Simulation summary

Calculations on SnSe(010) [Cmcm] on an AlSb(110) substrate with r²SCAN+rVV10 with HSE06 band edges yield a valence band offset of SnSe with respect to AlSb of -0.549 eV and a conduction band offset of SnSe with respect to AlSb of -1.61 eV. With r²SCAN+rVV10, we obtain for o-P2O5 a formation energy per atom of -2.15 eV per atom. As measured, P2O5 (Fdd2) has a formation enthalpy of -3096 kJ/mol for P4O10, or -2.292 eV/atom (orthorhombic, 298 K). With r²SCAN+rVV10, we obtain for tetragonal AuCa8As5 [I-4] a calculated minimum direct band gap with spin-orbit coupling of 1.10 eV. With SevenNet-0 (machine-learned potential), we obtain for rhombohedral TaRbN2 [R-3m] a lowest optical phonon frequency at Γ (imaginary shown as negative) of -150.0 1/cm. With PBEsol, we obtain for trigonal AgCu3Pt4Sb8 [P-3m1] a formation energy per atom of -0.25 eV per atom. With r²SCAN with HSE06 band edges, we obtain for a cobalt-for-zinc substitution (Co_{Zn}) in tetragonal ZnSrAsF [P4/nmm] a d_FC (hole capture, initial charge state -1) of 0.29 eV, an average phonon energy for hole capture in charge state -1 of 20 meV and a lower limit on the Huang–Rhys factor for hole capture by a center of charge -1 of 14.5. Calculations on BaLaGa3O7 [Cmm2] with an estimate of Ce³⁺'s light (r²SCAN+U ΔSCF and a learned potential's force constants, scaled to measurement) yield an estimated photon energy of 5d → 4f emission from trivalent cerium of 3.32 eV. With r2SCAN, we obtain for La2Ni3IrSn4 [P-4m2] a ρ × λ (worst axis) of 24.3 ×10⁻¹⁶ Ω m² and a current spin polarization of 7 %. Calculations on hexagonal SnRhDy [P-62m] with r2SCAN yield an elastic constant C11 of 184 GPa, an elastic constant C12 of 83.4 GPa, an elastic constant C13 of 99.1 GPa, an elastic constant C33 of 139 GPa and an elastic constant C44 of 55.1 GPa. With r²SCAN+rVV10 with HSE06 band edges, we obtain for Cr(110) on ZrO2-ended BaZrO3(001) (cubic perovskite structure) an electron Schottky barrier of 0.92 eV. Calculations on tetragonal Os2SrF11 [I4/mcm] with HSE06 yield a calculated band gap of 0.63 eV. Calculations on the (010) surface plane of orthorhombic La2NCl3 [Ibam] (terminated by Cl over La) with r2SCAN yield a γ_surf of 0.31 J m-2.